Simulation summary

- MgSnO3 in #12: SCAN+rVV10 calculated smallest direct gap 2.834 eV
- Li6Ca3MgP2N8 in #1, (1-10) face: r2SCAN (remark: may be polar) surface energy 1.25 J/m2
- monoclinic HfO2 in P21/c, at 6 GPa: r2SCAN elastic Debye temperature 488.0 K; vs experiment: HfO2 (P21/c) at ambient pressure: Debye temperature 484 K (polycrystal, from elastic constants, from sonic-resonance elastic moduli)
- In0.4Zn0.37Zr0.23O1.43 glass: r2SCAN+rVV10 (remark: a learned potential made the glass; this method failed its lab check; its conductivities tend to be low) Allen-Feldman thermal conductivity at 300 K 0.828 W/(m K), thermal diffusivity at 300 K 0.325 mm²/s